Calculated properties

crystal	symmetry	case	functional	result	experiment
MoMgZn2	P4/mmm	-	WC	DOS within ~0.2 eV of EF 0.485 states/eV per atom; average vF 5.629 10⁵ m/s	-
HfZr2TiN2	Pm	-	MS1	DOS within ~0.2 eV of EF 0.456 states/eV per atom	-
(010) InGeTe3 surface	P2_1/m	10.6-Å-thick slab	DFT-LDA	DOS within ~0.2 eV of EF 0.500 states/eV per atom	-
AuIn	Pnma	uniaxial [100] strain of +1.2%	r²SCAN+SOC	DOS within ~0.2 eV of EF 0.288 states/eV per atom; strain energy Es 0.631 meV/atom; uniaxial stress (tension positive) 0.657 GPa	-
BaAuO2	P6_3/mmc	+2.25% shear deformation between [0001] and [11-20]	GGA-PBEsol	DOS within ~0.2 eV of EF 1.451 states/eV per atom; strain energy Es 0.230 meV/atom; shear component of the stress tensor 0.144 GPa	-
(001) Au5In2 surface	C2/c	3.8-Å-thick slab	GGA-PBEsol	DOS within ~0.2 eV of EF 0.263 states/eV per atom	-
TiCoNiGa	I-4m2	at p = 4 GPa	GGA-PBEsol	DOS within ~0.2 eV of EF 0.626 states/eV per atom; average vF 1.825 10⁵ m/s	-
Mg2La2Sb2P	I4/mmm	-	HSE	DOS within ~0.2 eV of EF 0.295 states/eV per atom; GH 37.64 GPa; Young's modulus (Voigt–Reuss–Hill average) 92.70 GPa; C11 123.1 GPa; C12 35.93 GPa; C13 20.95 GPa	-
strontium copper tungstate	I4/m	-	DFT-LDA	DOS within ~0.2 eV of EF 0.326 states/eV per atom; maximum site-projected spin moment 0.000 μ_B	ordered moment 0.57 μB (for Cu, at 3 K, by neutron diffraction, on a powder)
LaCd2SnGe	I4mm	same cell size and shape as LaAg2SnGe	HSE	DOS within ~0.2 eV of EF 0.328 states/eV per atom	-
rhombohedral LaCuO3	-	uniaxial [11-20] strain of +2%	GGA-PBEsol	DOS within ~0.2 eV of EF 0.262 states/eV per atom; strain energy Es 1.677 meV/atom; uniaxial stress (tension positive) 2.769 GPa	-
NiAg8	I4/mmm	+6.75% shear deformation between [001] and [100]	SCAN	DOS within ~0.2 eV of EF 0.321 states/eV per atom	-